Computed values

- beta-Mo2N: revTPSS lattice constant a 4.232 Å, lattice constant c 7.965 Å [lab value: a = 4.2, c = 8 Å (diffraction)]
- S2 Sn1 (P2_1, monoclinic): DFT-HSE06 lattice constant a 6.094 Å, lattice constant b 10.66 Å, lattice constant c 6.431 Å, density 3.286 g/cm³, mean distance to the nearest neighbour 2.401 Å, β of the conventional cell 117.8 ° [lab value: S2 Sn1 (berndtite, P-3m1): density 4.5 g/cm³ (synthetic)]
- Hf1 Mg1 N2 (I4_1/amd, tetragonal): DFT-r2SCAN lattice constant a 4.406 Å, lattice constant c 9.119 Å, density 8.662 g/cm³, mean distance to the nearest neighbour 2.190 Å, shortest distance from Hf to its first shell of neighbours 2.184 Å, longest distance from Hf to its first shell of neighbours 2.205 Å
- Ru3Co2Ni (P3m1): DFT-PBEsol lattice constant a 2.626 Å, lattice constant c 12.15 Å, density 10.98 g/cm³, mean distance to the nearest neighbour 2.498 Å, mean distance from Ni to its 12 nearest neighbours 2.566 Å
- Bi3 Sr2 (Pnna, orthorhombic): DFT-r2SCAN lattice constant a 15.67 Å, lattice constant b 6.856 Å, lattice constant c 6.655 Å, density 7.454 g/cm³, mean distance to the nearest neighbour 3.284 Å, shortest distance between two atoms 3.099 Å [lab value: a = 15.631, b = 6.793, c = 6.599 Å (diffraction, on the paper's own axes)]
- CdBe7S5Se3 (P3m1): DFT-r2SCAN lattice constant a 3.590 Å, lattice constant c 23.87 Å, density 3.569 g/cm³, mean distance to the nearest neighbour 2.161 Å
- Ge2Sb4SeTe7 (Pm): r²SCAN+rVV10 lattice constant a 7.297 Å, lattice constant b 4.218 Å, lattice constant c 14.16 Å, density 6.209 g/cm³, mean distance to the nearest neighbour 2.946 Å, β of the conventional cell 100.0 °
- Cs1 I2 In1 (C2/c, monoclinic): DFT-r2SCAN lattice constant a 10.88 Å, lattice constant b 10.52 Å, lattice constant c 8.752 Å, density 3.985 g/cm³, mean distance to the nearest neighbour 3.368 Å, β of the conventional cell 123.5 °
- monoclinic HfMo2O8 (C2/c, monoclinic), +2% biaxial strain in the (001) plane: DFT-HSE06 lattice constant a 11.56 Å, lattice constant b 8.174 Å, lattice constant c 7.464 Å, density 5.643 g/cm³, mean distance to the nearest neighbour 1.818 Å, shortest distance from Hf to its first shell of neighbours 2.142 Å [lab value: HfMo2O8 (C2/c): a = 11.414, b = 7.91, c = 7.439 Å (powder X-ray diffraction, on the paper's own axes)]
- Co1 Ni3 Si7 V1 (Amm2, orthorhombic), As incorporated on the Si sublattice (As_Si) (site 3 of 5), 1 in 14: DFT-r2SCAN lattice constant a 3.817 Å, lattice constant b 7.663 Å, lattice constant c 10.78 Å, mean distance from the doped site to its 4 nearest neighbours 2.355 Å, change in volume per atom 1.613 %
- RbInBiH (R3m), Te substituting for Bi, 1 in 8: DFT-r2SCAN lattice constant a 4.766 Å, lattice constant c 20.05 Å, mean distance from the doped site to its 3 nearest neighbours 2.968 Å, change in volume per atom 1.368 %
- Ag2 In1 Zn1 (I4/mmm, tetragonal), Au incorporated on the Ag sublattice (Au_Ag), 1 in 16: DFT-r2SCAN lattice constant a 4.216 Å, lattice constant c 7.999 Å, mean distance from the doped site to its 12 nearest neighbours 2.930 Å, change in volume per atom -0.032 %
- rock-salt CaO: DFT-HSE06 lattice constant a 4.798 Å, density 3.372 g/cm³, mean distance to the nearest neighbour 2.399 Å, mean distance from Ca to its 6 nearest neighbours 2.399 Å [lab value: a = 4.811 Å (cubic), density 3.4 g/cm³ (298 K)]
- Hg2 Si1 Te4 (I-4, tetragonal), Zn incorporated on the Hg sublattice (Zn_Hg) (site 2 of 2), 1 in 10: DFT-r2SCAN lattice constant a 6.129 Å, lattice constant c 12.18 Å, mean distance from the doped site to its 4 nearest neighbours 2.677 Å, change in volume per atom -1.053 %
- Cs3 K2 Rb1 Sb2 (P3m1, trigonal): DFT-r2SCAN lattice constant a 6.234 Å, lattice constant c 11.89 Å
- rock-salt NaBr, at 3 GPa: DFT-PBEsol lattice constant a 5.720 Å, density 3.652 g/cm³, mean distance to the nearest neighbour 2.860 Å, shortest distance from Na to its first shell of neighbours 2.860 Å, longest distance from Na to its first shell of neighbours 2.860 Å, change in volume -10.18 % [lab value: NaBr (Fm-3m) at ambient pressure: density 3.2 g/cm³ (single crystal, 293 K); NaBr (NaCl structure, Fm-3m) at ambient pressure: a = 5.94 Å (x-ray diffraction)]
- Ag3 As1 S4 (Pmn2_1, orthorhombic), Ru incorporated on the Ag sublattice (Ru_Ag) (site 2 of 2), 1 in 12: DFT-r2SCAN lattice constant a 7.868 Å, lattice constant b 6.942 Å, lattice constant c 6.680 Å, mean distance from the doped site to its 4 nearest neighbours 2.182 Å, change in volume per atom 0.833 %
- B2 Fe1 Mn3 (Fmm2, orthorhombic), +2% biaxial strain in the (001) plane: DFT-r2SCAN lattice constant a 4.108 Å, lattice constant b 7.141 Å, lattice constant c 7.055 Å, density 7.775 g/cm³, mean distance to the nearest neighbour 2.117 Å, shortest distance from Mn to its first shell of neighbours 2.143 Å
- SrMg4AgZn2 (R-3m): DFT-r2SCAN lattice constant a 4.660 Å, lattice constant c 29.30 Å
- Heusler Ni2TiGa (Fm-3m): r²SCAN-L lattice constant a 5.864 Å [lab value: a = 5.88 Å (diffraction)]
- B2 RuAl: DFT-r2SCAN lattice constant a 2.982 Å, density 8.017 g/cm³, mean distance to the nearest neighbour 2.583 Å [lab value: a = 2.992 Å (diffraction), density 7.87 g/cm³ (CsCl type (B2), theoretical density)]
- Se1 Te1 Tl1 Y1 (R3m, rhombohedral), Sn incorporated on the Y sublattice (Sn_Y), 1 in 7: DFT-r2SCAN lattice constant a 4.293 Å, lattice constant c 24.20 Å, mean distance from the doped site to its 6 nearest neighbours 2.972 Å, change in volume per atom -0.420 %
- Ga2 S1 Se1 Te2 Zn1 (P1, triclinic), -2% biaxial strain in the (100) plane: DFT-r2SCAN lattice constant a 5.765 Å, lattice constant b 5.680 Å, lattice constant c 6.726 Å, density 5.209 g/cm³, mean distance to the nearest neighbour 2.413 Å, shortest distance from S to its first shell of neighbours 2.299 Å
- Al12 Cu1 Ni1 (R-3, rhombohedral): DFT-r2SCAN lattice constant a 7.309 Å, lattice constant c 13.58 Å, density 3.537 g/cm³, mean distance to the nearest neighbour 2.698 Å